{"compound": "BaV₂O₂F₈", "space_group": "No. 177", "method": "HSE", "volume [Å³/atom]": 22.2}
{"compound": "Ba₄AgAu₂Bi", "space_group": "No. 160", "system": "ordered R3m structure with 75% unlike-atom pairs", "method": "r²SCAN", "volume [Å³/atom]": 35.1}
{"compound": "RhSn₂", "space_group": "No. 140", "system": "(001) biaxial strain, ε = -1%", "method": "MACE-MPA-0 (machine-learned potential)", "volume [Å³/atom]": 19.9, "experimental value": "unstrained RhSn2 (I4/mcm): volume 19.25 Å³/atom (diffraction)"}
{"compound": "CsSiN", "space_group": "No. 129", "method": "LDA", "volume [Å³/atom]": 28.5}
{"compound": "RbAgZnO2", "space_group": "I4mm", "method": "SevenNet-l3i5 (machine-learned potential)", "volume [Å³/atom]": 19.5}
{"compound": "YScTi₄Co₂", "space_group": "No. 6", "system": "at a pressure of 2.5 GPa", "method": "GGA-PBEsol", "volume [Å³/atom]": 16.7}
{"compound": "CoPt3", "space_group": "C2/m", "method": "r²SCAN", "volume [Å³/atom]": 14.5, "experimental value": "CoPt3 (Pm-3m): volume 14.06 Å³/atom (diffraction)"}
{"compound": "SrHgSi", "space_group": "No. 194", "method": "r²SCAN", "volume [Å³/atom]": 26.2}
{"compound": "MgCd3", "space_group": "Pm-3m", "method": "PET-OMAD-S (machine-learned potential)", "volume [Å³/atom]": 20.6, "experimental value": "MgCd3 (P63/mmc): volume 21.22 Å³/atom (diffraction)"}
{"compound": "LiGe3N4", "space_group": "Pbca", "method": "r²SCAN+rVV10", "volume [Å³/atom]": 11.7}
{"compound": "CaZnSi", "space_group": "No. 194", "method": "r²SCAN", "volume [Å³/atom]": 21.0}
{"compound": "In₂Al₂AsBi₃", "space_group": "No. 160", "method": "optB88-vdW", "volume [Å³/atom]": 33.8}
{"compound": "CaCd₂ZnTe₄", "space_group": "No. 82", "method": "MS-B86bl", "volume [Å³/atom]": 36.2}
{"compound": "ErRhPb", "space_group": "P-62m", "method": "r²SCAN", "volume [Å³/atom]": 21.3}
{"compound": "CuGaF₄", "space_group": "No. 215", "system": "at a pressure of 4 GPa", "method": "r²SCAN", "remark": "doubtful", "volume [Å³/atom]": 13.7}
{"compound": "perovskite potassium tantalate", "system": "+1% [111] uniaxial strain", "method": "PET-OMAD-S (machine-learned potential)", "volume [Å³/atom]": 12.7, "experimental value": "unstrained KTaO3 (Pm-3m): volume 12.69 Å³/atom (298 K, diffraction)"}
{"compound": "NaGaTe₂", "space_group": "No. 36", "method": "r²SCAN", "volume [Å³/atom]": 32.3}
{"compound": "Ca₂AlVO₆", "space_group": "No. 12", "method": "r²SCAN", "volume [Å³/atom]": 10.3}
{"compound": "GeBi₂Te₄", "space_group": "No. 119", "method": "GAM", "volume [Å³/atom]": 37.3, "experimental value": "GeBi2Te4 (R-3m): volume 29.61 Å³/atom (diffraction)"}
{"compound": "CrB-type YSi", "space_group": "Cmcm", "system": "-3% uniaxial strain along [010]", "method": "optPBE-vdW", "volume [Å³/atom]": 21.4}
{"compound": "MoNi₄", "space_group": "No. 87", "system": "+0.75% [110] uniaxial strain", "method": "GGA-PBEsol", "volume [Å³/atom]": 11.2, "experimental value": "unstrained MoNi4 (I4/m): volume 11.66 Å³/atom (diffraction)"}
{"compound": "L12 triiron aluminide", "space_group": "No. 221", "method": "r²SCAN", "volume [Å³/atom]": 12.1}
{"compound": "Cu₂CdGeSeTe₃", "space_group": "No. 8", "system": "(001) biaxial strain, ε = +0.75%", "method": "SG4", "volume [Å³/atom]": 26.6}
{"compound": "CsRh₃O₆", "space_group": "No. 76", "method": "r²SCAN", "volume [Å³/atom]": 15.2}